crystal  symmetry  method  constant-volume heat capacity at 298 K (PBEsol, harmonic approximation) [J/(mol K)]  experiment
calcium nickel phosphide CaNi2P2  #139  PBEsol, harmonic, at constant volume  111.0  -
NdSbTe  P4/nmm  PBEsol, harmonic, at constant volume  73.2  heat capacity 74.01 J/(mol K) (tetragonal ZrSiS-type, single crystal, 295 K, relaxation calorimetry)